Calculated properties

| crystal | space group | case | functional | remark | result | expt. |
|---|---|---|---|---|---|---|
| SrRh2GeAs | Fmm2, no. 42 | - | PBEsol+DMFT | - | Sommerfeld coefficient 7.680 mJ/(mol K²) | - |
| Gd2TaO5 | C2/m, no. 12 | - | PET-OMat, harmonic, on a structure that the potential relaxed and DFT didn't | - | ω_upper/ω_lower of the lowest phonon gap (MLIP, 1 if none) 1.02; MLIP zero-point energy E_ZPE 55.9 meV atom⁻¹; MLIP vibrational entropy S_vib at 298 K 183.2 J/(mol K) | - |
| KLi6TaO6 | R-3m | - | r2SCAN | - | S_vib at 50 K 11 J/(mol K); S_vib at 100 K 43 J/(mol K); S_vib at 200 K 130 J/(mol K); S_vib at 298 K 218 J/(mol K); S_vib at 600 K 421 J/(mol K); S_vib at 1000 K 589 J/(mol K) | - |
| LaPdScSe3 | P2_1/m, no. 11 | - | r2SCAN | - | ΔE_hull 40 meV atom⁻¹; E_coh per atom 5.05 eV/atom; total density of states (TDOS) at EF 0.04 per eV per atom; band value of the electronic specific heat coefficient 0.48 mJ/(mol K²); calculated density 6.43 g/cm^3 | - |
| CoPt2Al4 | R-3m, no. 166 | (0001) face, 13.5 Å thick layer | PBEsol+DMFT | - | Sommerfeld coefficient 2.751 mJ/(mol K²) | - |
| AgIn4AlSe8 | P-42m, no. 111 | - | r2SCAN+rVV10 | - | S_vib at 50 K 102 J/(mol K); S_vib at 100 K 235 J/(mol K); S_vib at 200 K 431 J/(mol K); S_vib at 298 K 560 J/(mol K); S_vib at 600 K 797 J/(mol K); S_vib at 1000 K 974 J/(mol K) | - |
| B31 nickel monosilicide (NiSi) | - | -1% equibiaxial strain in (100) | PBEsol+DMFT | - | Sommerfeld coefficient 1.164 mJ/(mol K²) | unstrained NiSi (Pnma): Sommerfeld coefficient 1.73 mJ/(mol K²) |
| Pd4NiPt | P1, no. 1 | - | PBEsol+DMFT | - | Sommerfeld coefficient 35.430 mJ/(mol K²) | - |
| NiSe (nickel selenide) | P-3m1, no. 164 | - | r2SCAN+rVV10 | - | ΔE_hull 87 meV atom⁻¹; E_coh per atom 4.08 eV/atom; total density of states (TDOS) at EF 0.85 per eV per atom; band value of the electronic specific heat coefficient 4.00 mJ/(mol K²); calculated density 6.20 g/cm^3 | NiSe (phase not stated): cohesive energy 728 kJ/mol (heats of formation), density 7.2 g/cm³ (300 K) |
| Ni3RhPt2 | P4/mmm, no. 123 | - | r2SCAN | - | ΔE_hull 21 meV atom⁻¹; E_coh per atom 5.20 eV/atom; total density of states (TDOS) at EF 0.94 per eV per atom; band value of the electronic specific heat coefficient 13.26 mJ/(mol K²); calculated density 14.34 g/cm^3; SOC-corrected formation energy -0.069 eV/atom | - |
| Sc6AgGa2 | P4_2/mnm, no. 136 | - | r2SCAN | - | ΔE_hull 101 meV atom⁻¹; E_coh per atom 3.96 eV/atom; total density of states (TDOS) at EF 0.82 per eV per atom; band value of the electronic specific heat coefficient 17.28 mJ/(mol K²); calculated density 4.52 g/cm^3 | - |
| Y2PdGe | Amm2, no. 38 | - | PBEsol+DMFT | - | Sommerfeld coefficient 4.400 mJ/(mol K²) | - |
| Ac2Sc2Si2C | I4/mmm | - | r2SCAN | - | ΔE_hull 0.0 meV atom⁻¹; E_coh per atom 5.35 eV/atom; total density of states (TDOS) at EF 0.07 per eV per atom; band value of the electronic specific heat coefficient 1.19 mJ/(mol K²); calculated density 5.96 g/cm^3; SOC-corrected formation energy -0.773 eV/atom | - |
| Y3PdGa2 | P4/mmm, no. 123 | - | PBEsol+DMFT | - | Sommerfeld coefficient 6.360 mJ/(mol K²) | - |
| Ba5Sr4In4 | Cm, no. 8 | - | r2SCAN | - | ΔE_hull 19 meV atom⁻¹; E_coh per atom 2.47 eV/atom; total density of states (TDOS) at EF 0.76 per eV per atom; band value of the electronic specific heat coefficient 23.4 mJ/(mol K²); calculated density 4.34 g/cm^3 | - |
| RbCoCl3 (rubidium cobalt trichloride) | P6_3/mmc, no. 194 | - | r2SCAN+U+rVV10 | - | heat capacity at 50 K and constant volume 48.5 J/(mol K); heat capacity at 100 K and constant volume 87.0 J/(mol K); heat capacity at 200 K and constant volume 112.5 J/(mol K); heat capacity at 298 K and constant volume 119.0 J/(mol K); heat capacity at 600 K and constant volume 123.0 J/(mol K); heat capacity at 1000 K and constant volume 124.0 J/(mol K) | - |
| TaRuPdPt | Pmmm, no. 47 | - | r2SCAN | - | ΔE_hull 55 meV atom⁻¹; E_coh per atom 6.51 eV/atom; total density of states (TDOS) at EF 0.67 per eV per atom; band value of the electronic specific heat coefficient 6.32 mJ/(mol K²); calculated density 16.15 g/cm^3; SOC-corrected formation energy -0.503 eV/atom | - |
| Ga6PAs4Sb | Pmm2 | - | PBEsol | - | lowest zone-center optical phonon frequency (negative if imaginary) 47.50 cm-1; αV/3 (300 K) 5.119 ppm/°C; Gruneisen gamma at 300 K 0.629; heat capacity Cp at 300 K 278.5 J/(mol K); entropy (298.15 K) 405.7 J/(mol K) | - |
| CaRuCuSi2 | I-4m2 | - | PBEsol+DMFT | - | Sommerfeld coefficient 6.625 mJ/(mol K²) | - |
| double perovskite Sr2InReO6 | - | - | r2SCAN | - | heat capacity at 50 K and constant volume 42 J/(mol K); heat capacity at 100 K and constant volume 103 J/(mol K); heat capacity at 200 K and constant volume 173 J/(mol K); heat capacity at 298 K and constant volume 206 J/(mol K); heat capacity at 600 K and constant volume 236 J/(mol K); heat capacity at 1000 K and constant volume 244 J/(mol K) | - |
| NiCuSn2 | P21/m | - | r2SCAN | - | ΔE_hull 106 meV atom⁻¹; E_coh per atom 3.78 eV/atom; total density of states (TDOS) at EF 0.35 per eV per atom; band value of the electronic specific heat coefficient 3.28 mJ/(mol K²); calculated density 8.76 g/cm^3; SOC-corrected formation energy -0.010 eV/atom | - |
| a-Ge14Sn15Te71 | - | - | r2SCAN+rVV10 | a learned potential made the glass | phonon entropy Sph (T = 300 K) 5.99 k_B per atom; zero-point energy per atom 17.7 meV atom⁻¹ | - |
| Ba3CaPt2O9 | P-3m1, no. 164 | - | r2SCAN | - | ΔE_hull 31 meV atom⁻¹; E_coh per atom 5.01 eV/atom; total density of states (TDOS) at EF 0.50 per eV per atom; band value of the electronic specific heat coefficient 17.7 mJ/(mol K²); calculated density 7.71 g/cm^3; SOC-corrected formation energy -2.032 eV/atom | - |
| Ba2HfNbO6 | Fm-3m, no. 225 | +2% equibiaxial strain in (111) | PBEsol+DMFT | - | Sommerfeld coefficient 11.81 mJ/(mol K²) | - |